Benchmark for tetragonal PbTiO3 (P4mm)

Bulk modulus. Calculations give 82.38 GPa with PET-MAD-S 1.6+D3(BJ) (machine-learned potential), 73.74 GPa with MACE-MPA-0 (machine-learned potential), 74.34 GPa with PBEsol, 64.03 GPa with PBE, 106.7 GPa with LDA, 90 GPa with r2SCAN+rVV10, 60.13 GPa with PBE+U, 80.54 GPa with rev-vdW-DF2, 75.52 GPa with PET-OMAD-S (machine-learned potential), 73 GPa with r2SCAN and 71 GPa with r2SCAN+U. Experiment gives 88 GPa (tetragonal perovskite, single crystal, Brillouin light scattering), 85.7 GPa (tetragonal perovskite, X-ray diffraction) and 81.56 GPa.

Highest zone-center phonon (calculated without LO-TO splitting). Calculations give 677 cm⁻¹ with r2SCAN+rVV10, 620.1 cm⁻¹ with optB88-vdW, 653.4 cm⁻¹ with PBEsol, 666.5 cm⁻¹ with PET-OMat-S+D3(BJ) (machine-learned potential), 741.4 cm⁻¹ with r2SCAN, 800 cm⁻¹ with HSE06, 646.5 cm⁻¹ with PET-OMAD-S (machine-learned potential), 703.3 cm⁻¹ with PET-MAD-S 1.6 (machine-learned potential), 563.8 cm⁻¹ with PBEsol+U, 653.5 cm⁻¹ with SevenNet-l3i5+D3(BJ) (machine-learned potential), 749.5 cm⁻¹ with PBE, 713 cm⁻¹ with MACE-MPA-0+D3(BJ) (machine-learned potential), 624.1 cm⁻¹ with LDA and 581.5 cm⁻¹ with WC. Experiment gives 626.8 cm⁻¹ (tetragonal perovskite, ceramic, 300 K, unpolarised Raman) and 794 cm⁻¹ (tetragonal, single crystal, A1(LO3) mode, Raman).

C33. Calculations give 79.11 GPa with LDA, 51.64 GPa with rev-vdW-DF2, 51.5 GPa with PBEsol, 38.42 GPa with PBE+U, 45.25 GPa with PBE, 41.63 GPa with r2SCAN, 73.02 GPa with MACE-MPA-0 (machine-learned potential), 54.31 GPa with PET-MAD-S 1.6+D3(BJ) (machine-learned potential) and 48.43 GPa with PET-OMAD-S (machine-learned potential). Experiment gives 105 GPa (single crystal, Brillouin scattering), 70 GPa (single crystal, Brillouin scattering) and 60 GPa (single crystal, Brillouin scattering).

Heat capacity at 300 K. Calculations give 102.8 J/(K mol PbTiO3) with PET-OMAD-S (machine-learned potential), 101.8 J/(K mol PbTiO3) with PBEsol and 100.6 J/(K mol PbTiO3) with r2SCAN. Experiment gives 104.4 J/(mol K) (heat capacity, 298 K).

Electronic dielectric constant. Calculations give 7.189 with PBEsol, 5.23 with HSE06, 6.692 with PBE+U, 5.61 with r2SCAN shifted to the HSE06 gap, 5.535 with revPBE+U, 7.121 with LDA, 6.149 with PBE and 5.94 with r2SCAN. Experiment gives 6.25.

Lattice constant a. Calculations give 3.867 Å with r2SCAN, 3.809 Å with PBE0, 3.818 Å with r2SCAN0, 3.892 Å with vdW-DF3-opt2, 3.818 Å with HSEsol, 3.876 Å with r2SCAN+rVV10, 3.846 Å with SCAN, 3.867 Å with MS2, 3.831 Å with r2SCANh, 3.84 Å with PBE, 3.808 Å with HSE06, 3.855 Å with LDA, 3.877 Å with optB88-vdW and 3.867 Å with r2SCAN+D3. Measurements give 3.902 Å (tetragonal perovskite) and 3.9 Å (tetragonal perovskite, 298 K, X-ray powder diffraction).